- ScZrTi in P-3m1: r²SCAN imaginary part of the interband dielectric function at 3 eV 14, imaginary part of the interband dielectric function at 5 eV 5.3
- hcp Co in P63/mmc, spins parallel: AM05 atomic volume 10.3 Å3/atom [experiment: Co (P63/mmc): volume = 11.08 Å³/atom (diffraction)]
- NiCu2Al in F-43m, on the lattice of PtCu2Al: r2SCAN+rVV10 DOS near EF (about ±0.2 eV) 0.420 states/eV per atom, Fermi velocity averaged over the Fermi surface 7.961 10⁵ m/s, maximum local spin moment 0.000 μ_B
- ScMn2Pd5 in I4/mmm: r²SCAN mean Sc Bader volume 10.1 Å³, mean Mn Bader volume 11.2 Å³, mean Pd Bader volume 17.9 Å³
- SrAuBiSe3 in P2_1/m, No. 11: PET-OMat-S (machine-learned potential) compression modulus 38 GPa
- V2Ni4Pt3 in C2/m: r²SCAN DOS(EF) 0.78 per eV per atom
- BaMg9In3 in C2/m, No. 12: r²SCAN shear modulus 26.3 GPa, modulus of elasticity 64.5 GPa, Poisson's coefficient ν 0.23, ρ_calc 3.59 g/cm^3, bulk modulus −V(∂P/∂V) 39.2 GPa, elastic anisotropy (universal index) 0.17
- Ca2ZnSb2 in Cmc2_1, No. 36: r2SCAN+rVV10 and r2SCAN centre wavenumber of the strongest Raman band 82 cm⁻¹, strongest Raman peak area as % of total spectral area 33, scattering efficiency of the most intense Raman band 5100 ×10⁻⁹ per cm per sr, Raman efficiency summed over all modes 16000 ×10⁻⁹ per cm per sr, mean optical dielectric constant 11.09